Computed values

Crystal  Space group  System  experimental value  Method  Result
rhombohedral La2GeI2(0001)/hexagonal WSe2(0001) interface  -  -  -  r²SCAN+rVV10  ideal work of separation (W_sep) 0.237 J m⁻²; shortest distance across the interface 3.69 Å; interface dipole -0.0415 eV
orthorhombic VWO4  Pna2_1  -  -  r²SCAN+U  magnetic Curie temperature 173 K; magnetic ordering temperature in the mean-field approximation 231 K; asymptotic Curie temperature 174 K; magnon energy bandwidth 173 meV; spin wave stiffness parameter Dsw 153 meV Å²; exchange stiffness A 2.9 pJ/m
tetragonal Sc2CoZn  P4/mmm  -  -  r2SCAN meta-GGA  DOS at EF 0.51 per eV per atom
cubic LuCu6O8I  Fm-3m  -  -  r2SCAN meta-GGA  net magnetization 0.24 T; spin polarisation P(EF) 99 %
CaCuSi  Imm2  -  -  r2SCAN meta-GGA  44 component of the elastic stiffness tensor in Voigt notation 46.9 GPa; 55 component of the elastic stiffness tensor in Voigt notation 71.2 GPa; 66 component of the elastic stiffness tensor in Voigt notation 45.8 GPa
orthorhombic Mn2OF3  Imma  -  -  r²SCAN+U  magnetic moment 1.50 μ_B/atom
orthorhombic CuInO(PO4)  Pnma  T/K = 300  -  r2SCAN meta-GGA  50% thermal conductivity accumulation frequency at 100 nm grain size 66 1/cm; 90% thermal conductivity accumulation frequency at 100 nm grain size 184 1/cm
trigonal Co3Pt2Ni  P3m1  at the lattice parameters of Ru3Pt2Ni  -  PBEsol+DMFT  computed energy gap 0.00 eV
orthorhombic TaSi  Cmcm  -  -  r2SCAN meta-GGA  computed energy gap 0.00 eV
tetragonal Y5Sc3  P4mm  neutral scandium self-interstitial, 32-atom supercell, Sc-rich conditions  -  DFT (PBEsol)  E_form 1.50 eV
B2 LuIr  -  -  volume 18.50 Å³/atom (diffraction)  r²SCAN+D4  volume 18.4 Å3/atom
Bi4MnS7  C2/m  -  -  r2SCAN meta-GGA  asymptotic Curie temperature -72 K
NiSc4N4  I4/mmm  -  -  r2SCAN meta-GGA  formation energy -1.87 eV per atom
monoclinic Y4SnAsTe2  P2/m  -  -  r²SCAN+rVV10  σ_abs/V for a small spherical nanoparticle in water at λ = 400–700 nm 13 μm²/μm³; σ_abs/V for a small spherical nanoparticle in water at λ = 700–1350 nm 6.7 μm²/μm³
CoNi2Zn  I4/mmm  double counting: fixed, kelvin: 600  -  PBEsol+DMFT at 600 K with a fixed double counting  magnetic-ion share of the DMFT DOS at the gap edge where that share is smaller (0 if gapless or if a wide band sets the gap) 0.00 %; mean long-time local moment on cobalt in dynamical mean-field theory 1.20 Bohr magnetons
monoclinic Cu2HgSiSe2S2  C2  -  -  HSE06 hybrid DFT  computed direct gap Eg^dir 1.20 eV